Simulation summary

With PBEsol, we obtain for tetragonal TiBaO3 (+1.2% uniaxial strain along [110]) (remark: without LO-TO splitting) a top zone-centre optical mode of 506 cm^-1. Measurements on unstrained TiBaO3 (P4mm) find a highest zone-centre phonon of 519 cm⁻¹ (polycrystal, Raman).
With r2SCAN, we obtain for NbHf2Si2 (space group P4/mbm, tetragonal) a reflectivity for light of wavelength 450 nm of 45 %, a reflectivity for light of wavelength 550 nm of 47 %, a reflectivity for light of wavelength 633 nm of 49 % and a reflectivity for light of wavelength 650 nm of 49 %.